With r2SCAN+rVV10, we obtain for Ti2NbAl5 intermetallic (space group Pmmm) a volume of 15.9 Å³/atom.

Calculations on Y4CoPtPd intermetallic (space group P2/m) with GAM yield a volume of 23.7 Å³/atom.

Calculations on ZrSiC2 (space group P6_3mc) with PBEsol yield a volume of 13.2 Å³/atom.

Calculations on Ni3InSn2 (space group P6/mmm) with PET-OMat-S (machine-learned potential) yield a volume of 17.5 Å³/atom.

With r²SCAN, we obtain for the cobalt manganese germanide Co2MnGe (space group Fm-3m) a volume of 11.5 Å³/atom.

With r²SCAN, we obtain for ordered WGe0.5Si1.5 (space group P4/nmm) a volume of 13.8 Å³/atom.

When Ag7PbP3S12 (P21/c) is measured, the volume is 21.37 Å³/atom (293 K, diffraction). With BEEF-vdW, we obtain for Ag7PbP3S12 (space group P2_1/c) (remark: it relaxed far from the starting structure) a volume of 23.5 Å³/atom.

Calculations on WCo6Al5 intermetallic (space group Cmmm) with r²SCAN yield a volume of 11.9 Å³/atom.

With PBEsol, we obtain for Zr2NiPd intermetallic (space group Pmc2_1) a volume of 17.4 Å³/atom.

With PBEsol, we obtain for AgAu5Cd2 (space group I4/mmm) a volume of 17.5 Å³/atom.

Calculations on Ag5Cu3 intermetallic (space group P4/mmm) with PBEsol yield a volume of 14.7 Å³/atom.

With r²SCAN, we obtain for the rubidium sodium lead oxide Rb3NaPbO4 (space group P2_1/c) a volume of 21.0 Å³/atom.

Calculations on MgTiPd intermetallic (space group P4/nmm) with r²SCAN yield a volume of 17.1 Å³/atom.

With PBEsol, we obtain for Ta2Nb5 (space group I4/mmm) a volume of 17.5 Å³/atom.

With WC, we obtain for V2Ru intermetallic (space group P-3m1) a volume of 13.1 Å³/atom.

With r²SCAN, we obtain for Y2Sc3Ru2 intermetallic (space group C2/m) a volume of 22.7 Å³/atom.